Simulation summary

Pd₅Ni (#123) by r²SCAN => E_hull 2 meV/atom, cohesive energy (E_coh) 4.21 eV per atom, D(E_F) 1.11 per eV per atom, bare Sommerfeld coefficient 15.78 mJ/(mol K²), ρ_calc 11.44 g/cm³
Ga₂InSr₈ (#44) by r²SCAN => E_hull 20 meV/atom, cohesive energy (E_coh) 2.33 eV per atom, D(E_F) 0.34 per eV per atom, bare Sommerfeld coefficient 8.9 mJ/(mol K²), ρ_calc 3.67 g/cm³
Ga₅NiU (#123) by r²SCAN => E_hull 0.0 meV/atom, cohesive energy (E_coh) 3.88 eV per atom, D(E_F) 0.48 per eV per atom, bare Sommerfeld coefficient 7.84 mJ/(mol K²), ρ_calc 8.86 g/cm³, DFT+SOC formation energy -0.413 eV per atom; vs experiment: Sommerfeld coefficient = 21 mJ/(mol K²) (at low temperatures, from the heat capacity, on a single crystal)
Zr2FeIr3 (R-3m) by r²SCAN => E_hull 18 meV/atom, cohesive energy (E_coh) 6.98 eV per atom, D(E_F) 0.71 per eV per atom, bare Sommerfeld coefficient 9.96 mJ/(mol K²), ρ_calc 13.81 g/cm³, DFT+SOC formation energy -0.750 eV per atom
Co₂MnV (#123) by r²SCAN => E_hull 150 meV/atom, cohesive energy (E_coh) 4.40 eV per atom, D(E_F) 0.51 per eV per atom, bare Sommerfeld coefficient 4.80 mJ/(mol K²), ρ_calc 7.83 g/cm³
Ni₄SrGe₄ (#87) by r²SCAN => E_hull 92 meV/atom, cohesive energy (E_coh) 4.31 eV per atom, D(E_F) 0.16 per eV per atom, bare Sommerfeld coefficient 3.42 mJ/(mol K²), ρ_calc 6.84 g/cm³
FeAg₂K₃F₉ (#12) by r²SCAN+U => E_hull 17 meV/atom, D(E_F) 0.12 per eV per atom, bare Sommerfeld coefficient 4.3 mJ/(mol K²), ρ_calc 3.99 g/cm³
Rh₃MnH₄ (#221) by r²SCAN => E_hull 0.0 meV/atom, cohesive energy (E_coh) 3.75 eV per atom, D(E_F) 0.24 per eV per atom, bare Sommerfeld coefficient 4.48 mJ/(mol K²), ρ_calc 9.45 g/cm³
AlMg₁₆Ba₂ (#160) by r²SCAN => E_hull 14 meV/atom, cohesive energy (E_coh) 1.91 eV per atom, D(E_F) 0.47 per eV per atom, bare Sommerfeld coefficient 20.9 mJ/(mol K²), ρ_calc 2.31 g/cm³
Pd₅SbP (#123) by r²SCAN => E_hull 8 meV/atom, cohesive energy (E_coh) 4.25 eV per atom, D(E_F) 0.60 per eV per atom, bare Sommerfeld coefficient 9.94 mJ/(mol K²), ρ_calc 10.29 g/cm³, DFT+SOC formation energy -0.469 eV per atom
Zn₂Pt₅Mg (#139) by r²SCAN => E_hull 24 meV/atom, cohesive energy (E_coh) 4.74 eV per atom, D(E_F) 0.45 per eV per atom, bare Sommerfeld coefficient 8.48 mJ/(mol K²), ρ_calc 15.94 g/cm³, DFT+SOC formation energy -0.575 eV per atom
VB (#62) by r²SCAN => E_hull 9 meV/atom, cohesive energy (E_coh) 6.34 eV per atom, D(E_F) 0.24 per eV per atom, bare Sommerfeld coefficient 1.12 mJ/(mol K²), ρ_calc 5.70 g/cm³; vs experiment: VB (Cmcm): density = 5.6 g/cm³ (specific gravity)